formula, symmetry, case, method, remark, result, experiment
YbAgSi, P-62m, -, r2SCAN, -, total DOS at the Fermi energy calculated with SOC 2.17 per eV per atom, -
rock-salt potassium bromide, "Fm-3m, cubic", structure from r2SCAN with the rVV10 vdW correction, r²SCANh, -, theoretical band gap 5.8 eV, "band gap 7.4 eV (rock salt, mostly low-temperature values)"
MoRu4Al3, I4/mmm, -, r2SCAN, -, bulk modulus K 245 GPa, -
Sc4CSb2(101) surface, "I4/mmm, tetragonal", "top layer Sc, then ScC", r2SCAN, -, workfunction 3.1 eV, -
Rb2AgPa2Se6, "C2/m, monoclinic", -, r²SCAN+rVV10, -, energy above the convex hull 66 meV atom⁻¹; atomisation energy per atom 4.55 eV per atom; mass density 5.67 g/cm³; ΔEf with SOC -1.398 eV per atom, -
NiPt2Cu4, "P1, triclinic", -, r2SCAN, -, Ni 3d orbital occupancy per atom 8.9; occupied Ni 3d band centre relative to EF -1.54 eV; Pt 5d orbital occupancy per atom 9.1; occupied Pt 5d band centre relative to EF -3.48 eV; Cu 3d orbital occupancy per atom 9.8; occupied Cu 3d band centre relative to EF -2.64 eV, -
ZnGaAlTe3Se, "P1, triclinic", -, r²SCAN and r²SCAN+rVV10, signs depend on the cell's orientation, r63^el 3.66 pm/V; r41^el 3.62 pm/V; r52^el 3.59 pm/V; r23^el 0.72 pm/V; r42^el 0.79 pm/V; r43^el 0.37 pm/V, -
LaPSe, "Pnma, orthorhombic", -, r²SCAN+rVV10, -, mean atomic volume 25 A^3/atom, -
AgInBr5, C2/c, -, r²SCAN+rVV10, -, net spin moment 0.0 μB per atom, -
paratellurite (tellurium(IV) oxide), -, uniaxial [001] strain of -1%, DD-r²SCANH, -, theoretical band gap 4.7 eV, "unstrained TeO2 (P41212): band gap 3.58 eV (powder, 295 K, diffuse reflectance)"
AlTaO4, Cmmm, -, HSE06, -, theoretical Eg (direct) 3.49 eV; theoretical band gap including spin-orbit coupling 3.50 eV, -
Hg3BeTe4, P-43m, holes, r²SCAN+SOC, "The undoped crystal's own electrons and holes change the coefficient by 10 μV/K or more up to 10¹⁹ per cm³ at 600 K and up to 10¹⁹ at 900 K, and the second set's often at heavier doping and lower temperature too. Those values, of which some even have their sign reversed, hang on the gap, and on giving electrons and holes the same relaxation time. r2SCAN usually makes a gap too narrow. HSE06 gives these bands a gap of 0.63 eV", maximum power factor divided by relaxation time at 300 K 6.5 ×10¹⁰ W/(m K² s); maximum power factor divided by relaxation time at 600 K 19 ×10¹⁰ W/(m K² s); maximum power factor divided by relaxation time at 900 K 38 ×10¹⁰ W/(m K² s), -
La0.5Y0.5B6, "Pm-3m, cubic", disordered solid solution, r2SCAN, -, mean atomic volume 10 A^3/atom, -
stannite copper cadmium germanium selenide, -, small electron polaron, r2SCAN, no self-trapped carrier was found, self-trapping energy EST 0.00 eV, -
BeSe (beryllium selenide), "Pmmn, orthorhombic", -, r2SCAN, -, mass density 4.15 g/cm³; energy above the convex hull of competing phases 41 meV atom⁻¹; atomisation energy per atom 4.06 eV per atom, "BeSe (F-43m): cohesive energy 725 kJ/mol (heats of formation); BeSe (sphalerite, F-43m): density 4.315 g/cm³"
Sr2Ga2Bi, "Cmmm, orthorhombic", -, HSE06, doubtful: it includes the strain energy of another functional's geometry, formation energy -0.6 eV per atom, -
WMo3, Cmmm, -, r2SCAN, -, EFG tensor eigenvalue Vzz for W 2.74 ×10²¹ V/m²; electric field gradient asymmetry η at the tungsten nucleus 0.96, -
MnAlCl6, C2/m, -, r²SCAN+rVV10, -, mass density 2.743 g/cm³; ⟨dNN⟩ 2.296 Å; lattice constant a 11.81 Å; lattice constant b 10.51 Å; unit cell dimension c 5.878 Å; lattice angle β of the conventional cell 102.0 degrees, -
SnGe3, I-42d, -, HSE06, doubtful, theoretical minimum vertical band gap 0.208 eV, -
rhombohedral lanthanum aluminate (10-14) on a gallium(III) selenide (010) substrate, -, -, r²SCAN+rVV10, -, work of separation 1.29 J/m2; closest atomic contact across the interface 1.86 Å; interfacial dipole shift -0.88 eV, -
SrPtSb, "P-6m2, hexagonal", -, SCAN, -, formation energy -1.2 eV per atom, -
a-(In2O3)0.351(SiO2)0.351(SnO2)0.162(ZnO)0.135, -, -, r2SCAN, a learned potential made the glass, static dielectric constant 11.8, -
Cd2Zn2SeTe3, P3m1, -, PET-OMat-S (machine-learned potential), -, minimum optical phonon frequency ω_min at the Γ point (imaginary modes negative) 27.46 cm^-1, -
amorphous Sb34Ge31Te35, -, -, r²SCAN+rVV10, a learned potential made the glass, ρ 5.766 g/cm³; modulus of elasticity 32.059 GPa; average coordination number Z 3.043; average bond length 2.740 Å; formation energy per atom 0.083 eV per atom, -